{"compound": "Fr2MoF6", "space_group": "I4/mmm, #139", "method": "r2SCAN+U", "energy of formation [eV per atom]": -2.96}
{"compound": "TaNb2Ge", "space_group": "I-4", "method": "r2SCAN", "energy of formation [eV per atom]": -0.34}
{"compound": "Ba6P2NF3", "space_group": "C2/m, #12", "method": "r2SCAN+rVV10", "energy of formation [eV per atom]": -2.17}
{"compound": "Ca3AsP2", "space_group": "P-62m", "method": "HSE06+D3", "energy of formation [eV per atom]": -1.26}
{"compound": "Sc4B3Bi", "space_group": "P3, #143", "method": "r2SCAN", "energy of formation [eV per atom]": -0.66}
{"compound": "rock-salt cadmium oxide", "method": "r2SCAN", "energy of formation [eV per atom]": -1.26, "measured": "formation enthalpy -258.2 kJ/mol (fcc, 298 K)"}
{"compound": "molybdomenite (lead selenite)", "method": "r2SCAN+rVV10", "energy of formation [eV per atom]": -1.16, "measured": "formation enthalpy -532.08 kJ/mol, or -1.1029 eV/atom (single crystal, 298 K, solution calorimetry)"}
{"compound": "GaTeSiAs", "system": "nanosheet", "method": "SevenNet-0+D3(BJ) (machine-learned potential)", "energy of formation [eV per atom]": -0.07}
{"compound": "Hf3Cu", "space_group": "P4/mmm", "method": "r2SCAN+rVV10", "energy of formation [eV per atom]": -0.08}
{"compound": "Co8Al7", "space_group": "I4/mmm, #139", "method": "r2SCAN", "energy of formation [eV per atom]": -0.48}
{"compound": "ordered Ba0.8Ca0.2H2", "space_group": "R-3m, #166", "method": "r2SCAN", "energy of formation [eV per atom]": -0.58}
{"compound": "LiMgAsO4", "space_group": "Cmcm", "method": "r2SCAN", "energy of formation [eV per atom]": -2.18}
{"compound": "AgCu2PS4", "space_group": "I-42m, #121", "method": "r2SCAN", "energy of formation [eV per atom]": -0.34}
{"compound": "YRh2", "space_group": "Fd-3m, #227", "method": "PBE", "energy of formation [eV per atom]": -0.73, "measured": "formation enthalpy -196 kJ/mol (by direct-synthesis calorimetry)"}
{"compound": "LuHBrI", "space_group": "P3m1", "method": "LDA", "remark": "doubtful: it includes the strain energy of another functional's geometry", "energy of formation [eV per atom]": -1.60}
{"compound": "MgZn2S2Se", "space_group": "Imm2", "method": "PET-OMat-S (machine-learned potential)", "energy of formation [eV per atom]": -0.95}